What is the ionization energy of radium? It is 5.28 eV.

The ionization energy of cerium is 5.54 eV.

Barium has an ionization energy of 5.21 eV.

What is the ionization energy of americium? It is 5.97 eV.

Tables give the ionization energy of lead as 7.42 eV.

In the gas phase, neodymium has an ionization energy of 5.53 eV as a free atom.